Calculated properties

Compound & Space group & Case & Theory & ΔHf [eV atom⁻¹] & expt. \\
\hline
Au₄Zn₃ & Im3̄m & - & r²SCAN & -0.17 & - \\
barium zinc oxysulfide (BaZnOS) & P6₃mc & - & r²SCAN & -1.99 & - \\
Ba₃La₂Sb₄ & C2/c & - & r²SCAN & -1.39 & - \\
C₂₈H₁₈Cl₆ & P1̄ & - & r2SCAN+rVV10 & -0.03 & - \\
RbCsS & P4/nmm & - & SevenNet-0+D3(BJ) (machine-learned potential) & -1.07 & - \\
LuFe₂ScO₆ & P3 & - & r²SCAN & -2.77 & - \\
LiHfSbS4 & Imma & - & r²SCAN & -1.23 & - \\
Ti5In11 & P4mm & - & GGA-PBEsol & -0.13 & - \\
SrCu₄Ga₆ & P6̄m2 & - & r²SCAN & -0.22 & - \\
rubidium tetrachloroaurate (RbAuCl₄) & C2/c & - & GGA-PBE & -0.99 & formation enthalpy = -614 kJ/mol, or -1.06 eV/atom (isoperibol solution calorimetry) \\
LiSnBr₃ & R3c & - & r²SCAN & -1.18 & - \\
zinc-blende AlAs & F-43m & - & r2SCAN-L & -0.60 & formation enthalpy = -27.8 kcal/mol, or -0.603 eV/atom (298 K) \\
LiMgCd6 & P-6m2 & - & r²SCAN & -0.13 & - \\
VZnGa₂ & P4/mmm & - & AM05 & -0.14 & - \\
ZnBeTe₂ & P4/nmm & - & r2SCAN+rVV10 & -0.26 & - \\
Rh₂Pt & P3̄m1 & - & r2SCAN+SOC & -0.01 & - \\
MoO3 & I23 & - & r2SCAN+U & -1.90 & MoO3 (Pnma): formation enthalpy = -745.3 kJ/mol (298 K, Kubaschewski thermochemical tables) \\
Pd₁₄PtZn & P4/mmm & - & r²SCAN & -0.10 & - \\
BeNaAgSiSe₄ & C2 & - & HSE & -0.67 & - \\
CuRh₂Te₄ & Fd3̄m & - & r²SCAN & -0.40 & - \\
Y2TiMoCSi2 & Cm & Cm order with 33% unlike pairs & MACE-MPA-0 (machine-learned potential) & -0.63 & - \\
CuGaBr4 & I-4 & - & AM05 & -0.75 & - \\
BaCu₂(AsO₄)₂ & P1̄ & - & r2SCAN+U & -1.64 & - \\
manganese phosphorus trisulfide (MnPS₃) & C2/m & - & r²SCAN & -0.67 & - \\